DFT results

crystal; space group; case; theory; theoretical band gap [eV]; measured
VFeRuSi; F-43m; -; DFT (r2SCAN); 0.0; -
zinc-blende aluminum phosphide; F-43m; +3.6% strain along [111], no Poisson relaxation; DFT (LDA); 1.4; unstrained AlP (F-43m): band gap = 2.45 eV (300 K, indirect absorption edge)